Simulation summary

Q: What does r2SCAN meta-GGA give for orthorhombic CHf3Si (Cmcm, No. 63)?
A: The ρλ figure of merit along the worst transport axis is 23.1 ×10⁻¹⁶ Ω m².

Task: estimate the r2SCAN meta-GGA result for cubic elemental potassium (K) (Im-3m, No. 229).
Answer: interband contribution to ε_2 at 3 eV 0.04 and interband contribution to ε_2 at 5 eV 0.07

Q: What does r2SCAN+rVV10 give for monoclinic BiSb9 (Cm, No. 8)?
A: The nearest-neighbour Sb–Sb distance is 2.91 Å and the closest Bi–Sb contact distance is 3.00 Å.

Q: What does r2SCAN+U give for tetragonal Ba2MoO6Sc (P4_2/mnm, No. 136)?
A: The valence-band effective DOS at 300 K is 1.8e+20 cm⁻³, the ΔE to next VB (same spin) is 0.00 eV and the absolute energy difference between the majority- and minority-spin VBMs is 1.54 eV.

Q: What does r2SCAN meta-GGA give for orthorhombic BPt3Sc (Cmm2, No. 35)?
A: The calculated density is 14.38 g/cc, the E_coh per atom is 6.35 eV per atom and the electronic DOS g(E_F) is 0.28 per eV per atom.

Q: What does r2SCAN+rVV10 with HSE06 band edges give for S on N's site in CH10AlFN2O6P2 (Cmcm) (in equilibrium with the phases into which the crystal would decompose)?
A: The energy of formation for net charge +1 with the electron chemical potential at the VBM is -1.36 eV and the energy of formation for net charge -1 with the electron chemical potential at the VBM is 6.64 eV.

Q: What does r2SCAN+rVV10 give for cubic AgBr (110) with a hexagonal Ti3Se4 (10-10) overlayer (remark: this method failed a lab check: work of separation)?
A: The work of interfacial separation is 1.07 J/m².

Q: What does r2SCAN with HSE06 band edges give for a ZrSi contact on H-terminated diamond (100) (remark: this method failed its lab check)?
A: The Schottky barrier Φ_n is 4.43 eV and the Schottky barrier Φ_p is 0.87 eV.

Task: estimate the r2SCAN meta-GGA result for rhombohedral barium aluminum tantalate (Ba2AlTaO6) (R-3m, No. 166).
Answer: m_e* (DOS) 0.99 mₑ, effective conduction band density of states (300 K) 2.5e+19 cm⁻³, energy separation to the next conduction band 0.26 eV, effective hole mass 3.2 mₑ, m*_DOS,h 3.0 mₑ and valence-band effective DOS at 300 K 1.3e+20 cm⁻³

Task: estimate the linear response in r2SCAN result for orthorhombic HfIrSi (Pnma, No. 62).
Answer: electron-phonon mass enhancement parameter λ at the r2SCAN level 0.86
Measurements on HfIrSi (Pnma) find an electron–phonon coupling constant of 0.5685 (orthorhombic Co2Si-type, ceramic, by McMillan's formula, McMillan relation with measured Tc and Debye temperature).

Q: What does r2SCAN meta-GGA give for orthorhombic sodium nitrite (NaNO2) (Imm2, No. 44)?
A: The formation energy is -0.93 eV per atom.
When it is measured, the formation enthalpy is -359 kJ/mol, or -0.93 eV/atom (rhombic, 298 K).

Task: estimate the r2SCAN+rVV10 result for orthorhombic BiCsO2 (Pbcm, No. 57).
Answer: total magnetic moment per atom 0.00 Bohr magnetons per atom

Q: What does r2SCAN meta-GGA give for YPt2CuGa (I-4m2)?
A: The atomic volume is 17.8 Å3/atom.

Task: estimate the r2SCAN + SOC result for conduction-band electrons in monoclinic Cu2GeS2Te2Zn (C2, No. 5) (remark: The undoped crystal's own electrons and holes change the coefficient by 10 μV/K or more up to 10¹⁸ per cm³ at 600 K and up to 10¹⁹ at 900 K, and the second set's often at heavier doping and lower temperature too. Those values hang on the gap, and on giving electrons and holes the same relaxation time. r2SCAN usually makes a gap too narrow. HSE06 gives these bands a gap of 0.93 eV).
Answer: S (900 K, doping 1e+18 cm⁻³) -126 uV/K, S (900 K, doping 1e+19 cm⁻³) -200 uV/K, S (900 K, doping 1e+20 cm⁻³) -186 uV/K and S (900 K, doping 1e+21 cm⁻³) -75 uV/K

Q: What does HSE06 hybrid DFT give for the (100) surface plane of orthorhombic EuFeO3 (Pnma, No. 62) (t_film = 5.3 Å) (remark: not the ground state)?
A: The largest local spin magnetic moment μ_spin is 6.046 μB.

Q: What does r2SCAN meta-GGA give for cubic AuCuGaSc (F-43m, No. 216)?
A: The number of 3d electrons per scandium atom in filled states is 2.0, the occupied Sc 3d band centre relative to E_F is -2.52 eV, the number of 3d electrons per copper atom in filled states is 9.7, the occupied Cu 3d band centre relative to E_F is -3.14 eV, the number of 5d electrons per gold atom in filled states is 9.5 and the occupied Au 5d band centre relative to E_F is -5.51 eV.